Calculated properties

Compound & Space group & Case & experiment & Method & Result \\
\hline
HfZrIr & Fmmm & - & - & r2SCAN+rVV10, from the optical spectrum & plasma frequency of the Drude term 3.37 eV \\
Li3Mn4AgBi4 & P-4m2, #115 & - & - & r2SCAN+rVV10 & D_calc 7.09 g cm⁻³; cohesive energy Ec 2.86 eV atom⁻¹ \\
ordered GeS0.25Se0.75 & Pmc2_1, #26 & 2D sheet, 1 ML & - & rev-vdW-DF2 & surface ionization energy 4.7 eV \\
ReBeB2 & P-6m2, #187 & - & - & r²SCAN & net spin moment 0.0 Bohr magnetons per atom \\
ordered Ga0.5Al0.5N & Pm, #6 & neutral Ga on the Al site (site 2 of 4), 32 atoms per supercell, pure elements as reference & - & MACE-MPA-0+D3(BJ) (machine-learned potential) & defect formation energy 1.9 eV \\
IrPtNiAl3 & P4mm, #99 & - & - & r²SCAN & resistivity ρ at 300 K 13 micro-ohm cm \\
Ba2SrI6 & I4/mmm & - & - & r²SCAN & electronic contribution to the dielectric constant 3.62 \\
Fe2V3O8 & Cmc21 & - & - & r2SCAN+U & D_calc 4.65 g cm⁻³; E_hull (compound itself excluded from the hull) 26 meV/atom \\
YSc3Sb4 & Pm-3m, #221 & - & - & GGA-PBEsol & speed of sound (shear waves, polycrystal) 2.549 km s⁻¹; elastic Debye temperature θD 286.4 K \\
L10 AgPd & P4/mmm & - & - & PET-OMAD-S (machine-learned potential) & V/N 15 Å3/atom \\
rutile-type silicon dioxide & - & 7.5 GPa & SiO2 (P42/mnm) at ambient pressure: optical gap = 8.75 eV (single crystal, 290 K, optical absorption threshold) & GGA-PBE & computed smallest direct gap 5.543 eV \\
AgCu(SeO3)2 & P2_1/c, #14 & - & - & r²SCAN & D_calc 5.59 g cm⁻³; E_hull (compound itself excluded from the hull) 30 meV/atom; cohesive energy Ec 3.55 eV atom⁻¹ \\
CsAuSb & C2/m, #12 & - & - & r²SCAN & formation energy -0.5 eV atom⁻¹ \\
Cs2MgI2Cl2 & I4/mmm & - & - & r2SCAN+rVV10 & computed Kane parameter Ep for the transition across the lowest direct bandgap 0.93 eV \\
CaCu2Si & P6_3/mmc, #194 & - & - & r²SCAN & resistivity ρ at 300 K 12 micro-ohm cm \\
Cd2SeTe & P3m1 & - & - & WC & V/N 31 Å3/atom \\